Computed values

1. ordered Si₀.₅Ge₀.₁₂₅Sn₀.₃₇₅ [Amm2, no. 38]: r²SCAN lowest optical phonon at the zone centre (negative if imaginary) 56.70 cm⁻¹
2. Cd₂GeCl₆ [P3̄1m, no. 162]: r2SCAN+rVV10 volume 25.0 Å³/atom
3. 21R-SiC [R3m], at 600 K: r²SCAN lattice thermal conductivity (a) 150 W/(m K), lattice thermal conductivity (b) 150 W/(m K), lattice thermal conductivity (c) 100 W/(m K)
4. Ga₂Al₄InP₇ [Cm, no. 8]: GGA-PBEsol hole mass (harmonic mean over directions) 0.369 m_e, shear modulus (Hill average) 45.17 GPa, Young's modulus (Hill average) 114.7 GPa, highest zone-centre vibration of the computed cell 450.3 cm⁻¹, energy of mixing from Ga2Al5P7 and Ga2In5P7 in the Imm2 structure 2.991 meV/atom, Poisson's ratio (Hill average) 0.270
5. Mg₂In₂SeS₄ [P3̄m1, no. 164], at a temperature of 600 K: r2SCAN+rVV10 median free path (heat carriers) 18 nm, median speed (heat carriers) 2.2 km/s, median lifetime (heat carriers) 8.2 ps
6. Ba₈PdO₂ [C2/m, no. 12]: r2SCAN+rVV10 resistivity times mean free path along worst axis 98.3 ×10⁻¹⁶ Ω m², spin polarisation of current -25 %
7. amorphous Zn51Sn28Ga21 oxide: r2SCAN with HSE06's shift (remark: a learned potential made the glass) refractive index at 633 nm 2.021
8. (2 0 1) Ca₈Ga₂Al surface [C2/m, no. 12], outermost layer Ca, subsurface 2 Ca: r²SCAN tensile surface stress averaged over directions 0.9 N/m
9. ZnAlBO₄ [I4̄, no. 82], -0.8% (001) biaxial strain: r2SCAN+D4 volume 10.0 Å³/atom
10. SnB₂O₃F₂ [P31m, no. 157]: r²SCAN computed gap slope with log volume -1.86 eV, computed least direct gap slope with log volume -2.07 eV
11. Zr₂S [P6₃/mmc, no. 194], uniaxially strained by +1.5% along [0001], zero transverse strain: HSEsol lowest optical phonon at the zone centre (negative if imaginary) 84.83 cm⁻¹
12. germanium dioxide [Pna2₁, no. 33], -0.5% uniaxial deformation along [100]: r²SCAN lowest optical phonon at the zone centre (negative if imaginary) 87.23 cm⁻¹, mean electronic relative permittivity 2.692, long-wavelength refractive index (mean over directions) 1.641 [observed: unstrained GeO2 (P42/mnm): electronic permittivity = 4.1 (in the basal plane); unstrained GeO2 (quartz, P3121): refractive index = 1.735]
13. CaLa₂Cu₃ [P4/mmm, no. 123]: r²SCAN plasma frequency 4.48 eV, rms Fermi velocity 4.93 ×10⁵ m/s, resistivity times mean free path 12.5 ×10⁻¹⁶ Ω m², lowest plasma frequency 3.58 eV, highest plasma frequency 4.87 eV, resistivity times mean free path along best axis 10.9 ×10⁻¹⁶ Ω m²
14. HoMgSn [I4/mmm]: r²SCAN (remark: 4f moments left out) magnetic moment 0.00 μB/atom
15. MgZn₂Br₆ [C2/c, no. 15]: r2SCAN+rVV10 shifted to the HSE06 gap refractive index at long wavelengths 1.90, electronic permittivity 3.62, refractive index at 589 nm 1.95, birefringence at long wavelengths 0.012, birefringence at 589 nm 0.011, Abbe number 30
16. Ti₃VC₂Sn₂ [P3m1, no. 156]: PET-OMAD-S (machine-learned potential) lowest optical phonon at the zone centre (negative if imaginary) 70.15 cm⁻¹
17. Fe₂TiGa [Fm3̄m, no. 225]: r²SCAN interband ε2 (0.5 eV) 34, interband ε2 (0.75 eV) 36, interband ε2 (1 eV) 24, interband ε2 (1.25 eV) 24, interband ε2 (1.5 eV) 28, interband ε2 (2 eV) 24
18. NaCmSiO₄ [Pnma, no. 62]: r²SCAN sizes of spin moments (with spin-orbit coupling, Cm) 6.18 μB
19. CsTl₂LaBr₆ [R3, no. 146]: r2SCAN+rVV10 shifted to the HSE06 gap refractive index at long wavelengths 1.83, electronic permittivity 3.36, refractive index at 589 nm 1.88, birefringence at long wavelengths 0.022, birefringence at 589 nm 0.025, Abbe number 25
20. CsPuSnTe₃ [P2₁/m, no. 11]: r2SCAN+rVV10 sizes of spin moments (with spin-orbit coupling, Pu) 4.76 μB, net spin moment (with spin-orbit coupling) 4.85 μB per formula unit
21. zircon-type ScAsO4 [I41/amd], As on Sc's site: r2SCAN with HSE06 band edges (remark: further charges may be stable) zero phonon line (electron capture at charge +1) 4.50 eV, relaxation energy (electron capture at charge +1) 0.77 eV, mean phonon energy (electron capture at charge +1) 83 meV, emission peak if radiative (electron capture at charge +1) 3.72 eV
22. Sr5InAl5 [P-6m2]: r²SCAN mean Bader charge (Sr) 1.23 e, mean Bader charge (In) -2.24 e, mean Bader charge (Al) -0.78 e
23. Li₃P (101̄1) [P6₃/mmc]/ZnO (101̄0) [P6₃mc] interface: r2SCAN+rVV10 work of separation 1.53 J/m², shortest distance across 1.86 Å, interface dipole -1.68 eV
24. Na₂ZnGe₂S₆ [Cc, no. 9], p-type conduction: HSE06 with spin–orbit coupling Seebeck coefficient at 900 K (doping 1e+18 per cm³) 733 μV/K, Seebeck coefficient at 900 K (doping 1e+19 per cm³) 535 μV/K, Seebeck coefficient at 900 K (doping 1e+20 per cm³) 338 μV/K, Seebeck coefficient at 900 K (doping 1e+21 per cm³) 156 μV/K